First-principles data

SnSbAsSe (#160) by r²SCAN+rVV10 -> volume 35.4 Å³/atom
Al5N2As3 (Imm2) by r²SCAN -> volume 16.8 Å³/atom
ordered Mg1.5Hg0.5Pt (#123) by r²SCAN -> volume 17.1 Å³/atom
ZrRhAl5 (#123), biaxial ε∥ = -1.6%, (100) plane by vdW-DF3-opt2 -> volume 16.6 Å³/atom
weissbergite (TlSbS2) (P-1) by r²SCANh -> volume 28.0 Å³/atom [expt.: volume 26.66 Å³/atom (diffraction)]
Mg2ZrN2 (#164), ε_[0001] = -1%, uniaxial by PET-OMat-S (machine-learned potential) -> volume 13.8 Å³/atom
BiScTe3 (Pnma) by r²SCAN+rVV10 -> volume 32.9 Å³/atom
LiMgZnBeScSe5 (#7) by r²SCAN -> volume 20.5 Å³/atom
TiCo3Ga2 (#123) by r²SCAN -> volume 12.2 Å³/atom
AuCu3-type USn3 by PBEsol+U (remark: not the ground state) -> volume 23.4 Å³/atom [expt.: volume 24.49 Å³/atom (diffraction)]
Ca2Nb2Ni11Pd (#139) by r²SCAN -> volume 13.2 Å³/atom
ZrRuGa2 (#11) by r²SCAN -> volume 16.5 Å³/atom
BaAg7Zn5 (#44) by r²SCAN -> volume 18.2 Å³/atom
MgPd8 (#139) by PET-OMat-S (machine-learned potential) -> volume 15.4 Å³/atom
WO3 (Pm-3m) by r²SCAN -> volume 13.7 Å³/atom [expt.: WO3 (P21/c): volume 13.22 Å³/atom (diffraction)]
Pr3Pt3Bi4 (I-43d), no spin by r²SCAN -> volume 26.2 Å³/atom
La3AlS6 (R3) by r²SCAN -> volume 25.5 Å³/atom
Ti6InSn (Pm-3) by SevenNet-l3i5 (machine-learned potential) -> volume 18.0 Å³/atom
chalcopyrite copper aluminium diselenide by r²SCAN -> volume 21.6 Å³/atom [expt.: volume 21.54 Å³/atom (diffraction)]
Ba5Ru2O9Br2 (P63/mmc) by r²SCAN -> volume 21.2 Å³/atom
AgIn2Ga2 (#72) by r²SCAN -> volume 22.1 Å³/atom
carbon ditelluride (CTe2) (#64), 3 GPa by HSE06+D3(BJ) -> volume 23.3 Å³/atom
Nb2TiMo (C2/m) by PET-MAD-S 1.6 (machine-learned potential) -> volume 17.1 Å³/atom
SnSi3 (Pmmn) by AM05 -> volume 23.3 Å³/atom
Ca2LaBiO6 (#148) by MACE-MPA-0+D3(BJ) (machine-learned potential) -> volume 15.4 Å³/atom
Fr2CrS2 (#72) by r²SCAN+rVV10 -> volume 33.4 Å³/atom
moganite (silicon dioxide) (#15), biaxial ε∥ = +3%, (100) plane by TM -> volume 12.7 Å³/atom [expt.: unstrained SiO2 (C2/c): volume 12.67 Å³/atom (298 K, diffraction)]
tetragonal strontium tungstate by r²SCAN -> volume 14.7 Å³/atom
Sc2ZrZn (#99) by r²SCAN -> volume 21.6 Å³/atom
IrCo4 (#87) by PET-OMat-S (machine-learned potential) -> volume 11.7 Å³/atom
RuGe (#221) by PBEsol -> volume 13.5 Å³/atom
GaBiS3 (P21/m) by r²SCAN -> volume 24.3 Å³/atom